MoCr5Si2 (P-4m2, No. 115); r2SCAN (remark: With all its spins parallel, the crystal lies 30 meV per spin above this order in r2SCAN, which is far less than in the model. So its spins don't follow the model, and none of these values can be relied on); Weiss constant θ: -1350 K
YInO3 (P63/mmc, No. 194); r2SCAN; distance between the nearest indium and oxygen atoms: 2.10 Å; distance between the nearest yttrium and oxygen atoms: 2.32 Å
Ni2Sn3 (R-3c, No. 167), (0001) face, 10.9 Å film; HSEsol; calculated electronic band gap: 0.00 eV
La3BiSe2 (P-3m1, No. 164); r²SCAN+rVV10; distance between the nearest lanthanum and selenium atoms: 3.08 Å; distance between the nearest lanthanum and bismuth atoms: 3.24 Å
Sr2MoOS3 (Pca21, No. 29); r2SCAN; calculated electronic band gap: 0.12 eV
PbO2 (P2/m, No. 10); a learned potential, at 300 K with vibrations, on a structure that the potential relaxed and DFT didn't; mean atomic volume at T = 300 K from a machine-learned force field with lattice vibrations: 15.34 Å^3/atom; vs expt.: PbO2 (P42/mnm): volume 13.87 Å³/atom (diffraction)
ZnHgTi2O6 (R3), +2.4% uniaxial strain along [0001]; PBEsol; frequency of the lowest Γ-point optical mode (negative values denote imaginary frequencies): 82.46 1/cm; mean electronic dielectric constant ε∞: 6.526; directionally averaged long-wavelength refractive index: 2.555; birefringence Δn (ne − no): -0.148
LuSc22MoSe24S24 (P1); r2SCAN (remark: the magnetic order is undecided); magnetic moment per atom: 0.04 μB per atom
Zn4TeSe3 (P-43m, No. 215); r2SCAN; mass density: 5.38 g/cm³; signed distance to the hull of all other phases (positive above): 20 meV per atom
KAuO2 (Pmmm), (001) surface, ending in half a plane of K over O, from the bulk band edges; r2SCAN; surface electron affinity: 0.33 eV
VP5O15 (P21/m, No. 11); r²SCAN+rVV10; stiffness coefficient c44: 5.0 GPa; stiffness coefficient c55: 14.6 GPa; stiffness coefficient c66: 27.1 GPa; stiffness coefficient c15: -8.2 GPa; stiffness coefficient c25: -0.5 GPa; stiffness coefficient c35: 7.1 GPa
C12H15ClO3 (P21, No. 4); r²SCAN+rVV10; density of states effective mass for electrons: 6.9 m_0; Nc at 300 K: 4.5e+20 cm^-3; splitting between the lowest and second-lowest conduction bands: 0.00 eV; hole eff. mass: 5.3 m_0; m*_DOS,h: 6.7 m_0; effective valence band density of states (300 K): 4.4e+20 cm^-3
Er2Fe2Ge2C (C2/m); r2SCAN; mass density: 8.88 g/cm³; signed distance to the hull of all other phases (positive above): -43 meV per atom; density of states at the Fermi level: 0.27 per eV per atom
O1-NiO2; r²SCAN+U + spin-orbit coupling (remark: The undoped crystal's own electrons and holes change the coefficient by 10 μV/K or more up to 10¹⁸ per cm³ at 900 K, and the second set's often at heavier doping and lower temperature too. Those values hang on the gap, and on giving electrons and holes the same relaxation time. HSE06 gives these bands a gap of 2.48 eV); relaxation-time-normalized electrical conductivity of the undoped crystal at 900 K: 0.0038 ×10¹⁸ per Ω m s
AlP3N3HBr4Cl6 (P-1, No. 2); HSE06; calculated smallest direct gap: 4.64 eV; calculated Eg (with SOC): 4.58 eV
RbLuSe4 (P4/nbm, No. 125); r²SCAN+rVV10; ΔE_hull: 8 meV per atom; atomization energy per atom: 4.01 eV/atom; mass density: 5.93 g/cm³
HfNi3 (Pm-3m, No. 221); LDA; E_form: -0.56 eV/atom; vs expt.: HfNi3 (P63/mmc): formation enthalpy -200 kJ/mol
C16H12K2O6 (P21/c, No. 14), substitutional N on the O site, site 4e at 0.42 0.24 0.42, in equilibrium with the phases into which the crystal would decompose; r²SCAN+rVV10 with HSE06 band edges; ΔEf(q = 0) with the Fermi energy at the VBM: 1.18 eV; ΔEf(q = -1) with the Fermi energy at the VBM: 3.84 eV
Zr3PbC2 (P63/mmc, No. 194); r2SCAN; total DOS at the Fermi energy calculated with SOC: 0.28 per eV per atom
La6CO5 (C2/m); r2SCAN; stiffness coefficient c44: 75.2 GPa; stiffness coefficient c55: 75.6 GPa; stiffness coefficient c66: 63.6 GPa; stiffness coefficient c15: -15.8 GPa; stiffness coefficient c25: 15.6 GPa; stiffness coefficient c35: -0.4 GPa
WRh2Al3 (P4/mmm, No. 123); PET-OMat-S (machine-learned potential); bulk modulus B0: 189 GPa
CTe2 (P42/mnm, No. 136), at 0.5 GPa; r²SCAN+D3(BJ); calculated electronic band gap: 1.01 eV
BaSnN2 (I-42d); HSE06; frequency of the lowest Γ-point optical mode (negative values denote imaginary frequencies): 97.91 1/cm
gamma-CuBr (F-43m); r2SCAN; density of states effective mass for electrons: 0.20 m_0; Nc at 300 K: 2.2e+18 cm^-3; hole eff. mass: 1.3 m_0; m*_DOS,h: 3.4 m_0; effective valence band density of states (300 K): 1.6e+20 cm^-3; energy separation ΔE to the next valence band: 0.00 eV; vs expt.: hole mass 1.4 m_e
Rb2Mg2BiAs (P4mm, No. 99); r²SCAN+rVV10; electric field gradient Vzz at Mg: 0.49 ×10²¹ V/m²; electric field gradient asymmetry η at the magnesium nucleus: 0.85; magnitude of e²qQ/h at the Mg site: 2.35 MHz; Mg NQR frequency ν_NQR (highest line): 0.638 MHz; electric field gradient Vzz at Bi: 15.9 ×10²¹ V/m²; electric field gradient asymmetry η at the bismuth nucleus: 0.00
Ca2Sc4SiSe5 (P2/m, No. 10), (11-2) face; r2SCAN; WF: 2.95 eV
Ti2MoPd (Fm-3m, No. 225), (110) face, 11.0 Å film; PBEsol; DOS within ~0.2 eV of EF: 0.745 states/eV per atom
Li7NpS6 (R3, No. 146); r²SCAN shifted to the HSE06 gap; calculated absorption onset energy minus bandgap: 0.04 eV; photon energy at which the direct absorption coefficient reaches 10 μm⁻¹: 2.63 eV; α_dir(589 nm): 3.7 per μm; ideal solar cell efficiency η (thickness L = 0.5 μm, direct absorption): 21.5 %
LiSc7Al(NH)(NH2)3F20 (P1, No. 1); r2SCAN; hole self-trapping energy: 1.66 eV; energy of the self-trapped hole level above the valence band maximum: 3.21 eV
Ta2VB6 (P6/mmm, No. 191), H interstitial; PBEsol; single-atom hydrogen binding energy in the host: -2.18 eV; volume occupied by a single inserted H atom: 2.7 Å^3; net spin moment change of the simulation cell after inserting one hydrogen atom: 0.00 Bohr magnetons
CaNbSi2O7 (C2), neutral F interstitial, 33-atom cell, from the pure elements; r²SCAN+D3(BJ)-ATM (remark: doubtful: it includes the strain energy of another functional's geometry); defect formation enthalpy ΔHf: -3.87 eV
Ag2Nb3TeS6 (Amm2, No. 38); r2SCAN; total DOS at the Fermi energy calculated with SOC: 0.33 per eV per atom